First-principles data

formula, space group, system, theory, remark, result, expt.
Ba3In2Pd(1 0 1), Pnma, -, r2SCAN, -, electron work function 2.3 eV, -
HfCoV2Ge2, I4mm, -, r2SCAN, -, cell length a 3.638 angstrom; lattice parameter c 13.67 angstrom; mass density 8.894 g/cm^3; mean nearest-neighbour distance 2.579 angstrom; Co–neighbour distance averaged over the 5 closest atoms 2.620 angstrom, -
F-43m BeTe(110)/P-4m2 InGaP2(112) [zincblende (110)] junction, -, -, r²SCAN+rVV10, -, ideal work of separation 1.52 J m⁻²; shortest interatomic distance across the interface 2.13 angstrom; interface dipole potential -0.0116 eV, -
F6KRb2Tl3, C2/m, -, r2SCAN, -, electron effective mass along [010] 0.44 m_e; electron effective mass at 28° from c* 0.88 m_e; electron effective mass along a direction 7° from [10−1] 0.97 m_e, -
Ba3Sr2Mg3, Immm, -, r2SCAN, -, bulk elastic modulus 15 GPa, -
Cu2GdHoO2S2, P4mm, -, r2SCAN, -, E_f -2.2 eV per atom, -
Mg2TeO5, C2/c, -, evGW0, -, calculated band gap E_g 5.9 eV, -
Zr5ZnSn3, P63/mcm, "neutral Zr vacancy, site 4d at 1/3 2/3 0, Zr-rich", r2SCAN, -, formation energy E_f 2.4 eV, -
Na3Pu2Te6Y, C2/m, -, r²SCAN+rVV10, -, E_f -1.4 eV per atom, -
HfLa2Pt2Zr, Ibam, -, r2SCAN, -, density of states at the Fermi level with spin-orbit coupling 0.79 per eV per atom; cohesive energy including spin-orbit coupling 5.86 eV per atom, -
CsNbO3, P21/c, -, r2SCAN, -, ω_max 876 cm⁻¹; mean vibrational frequency 312 cm⁻¹; equivalent Debye temperature for the first phonon frequency moment 599 K; width of the widest forbidden frequency range between phonon bands 40 cm⁻¹; phonon zero-point energy E_ZP 58.0 meV atom⁻¹; specific heat c_v at 298 K 0.363 J/(g K), -
BiInTa2O8, P-1, -, r2SCAN, -, electron effective mass along a direction 8° from [11−1] 1.2 m_e; electron effective mass along a direction 12° from [1−10] 3.3 m_e; electron effective mass along a direction 19° from [101] 3.6 m_e, -
melt-quenched amorphous Sn24Zn14.1O62, -, -, r²SCAN+rVV10, a learned potential made the glass, ρ 6.30 g/cm^3, -
V2WSe4S2, P3m1, -, r²SCAN+rVV10, -, electron effective mass m_n* (density of states) 4.6 m_e; electron effective density of states (Nc) at 300 K 2.5e+20 cm^-3; energy separation to the next conduction band of the same spin 0.51 eV; separation between E_c↑ and E_c↓ 0.01 eV; hole effective mass 1.4 m_e; m_h* (DOS) 0.95 m_e, -
NiAs-type MgTe, P63/mmc, +1.5% biaxial strain in the (0001) plane, GW (G₀W₀@r²SCAN), -, calculated lowest direct bandgap 2.902 eV, unstrained MgTe (F-43m): band gap = 3.5 eV (quoted in the Experimental column of Table 1)
Br4F2NpRb2, C2/m, -, r²SCAN+rVV10, -, electron effective mass m_n* (density of states) 24 m_e; electron effective density of states (Nc) at 300 K 2.9e+21 cm^-3; energy separation to the next conduction band of the same spin 0.05 eV; hole effective mass 13 m_e; m_h* (DOS) 8.0 m_e; effective density of states in the valence band at 300 K 5.7e+20 cm^-3, -